Compound  Symmetry  experiment  Theory  Result
C15 HfZn2  Fd-3m  Debye temperature = 289 K (calorimetric, low-temperature thermal measurement)  B3LYP  Debye temperature 319 K
Pd₈PtSb₂  Immm  -  DFT (r2SCAN)  absorption of a small sphere in water (400 to 700 nm) 18 μm²/μm³; absorption of a small sphere in water (700 to 1350 nm) 4.4 μm²/μm³